{"compound": "orthorhombic Hf₂Mn₃Ge₄", "space_group": "Fmmm, #69", "method": "DFT (r2SCAN)", "cell volume per atom [Å³/atom]": 15.3}
{"compound": "Li3Ag3ZnF8", "space_group": "R-3m", "method": "DFT (r2SCAN)", "cell volume per atom [Å³/atom]": 11.7}
{"compound": "orthorhombic ordered Mg₀.₅Hg₀.₂₅Zn₀.₂₅Se₀.₂₅Te₀.₇₅", "space_group": "Pmm2, #25", "method": "hybrid DFT (HSE06)", "cell volume per atom [Å³/atom]": 31.2}
{"compound": "tetragonal Ni₃Al (trinickel aluminide)", "space_group": "I4/mmm, #139", "method": "hybrid DFT (HSE06)", "cell volume per atom [Å³/atom]": 11.0}
{"compound": "Ru3Ir", "space_group": "Pmm2", "method": "DFT (r2SCAN)", "cell volume per atom [Å³/atom]": 13.7}
{"compound": "rhombohedral Tl₂VTe₃O₁₂", "space_group": "R3̄m, #166", "method": "DFT (r2SCAN)", "cell volume per atom [Å³/atom]": 14.2}
{"compound": "tetragonal CsMnP", "space_group": "P4/nmm, #129", "experimental value": "volume = 26.67 Å³/atom (diffraction)", "method": "r2SCAN+rVV10", "cell volume per atom [Å³/atom]": 26.3}
{"compound": "rhombohedral Ga₄N₃P", "space_group": "R3m, #160", "method": "DFT (r2SCAN)", "cell volume per atom [Å³/atom]": 13.4}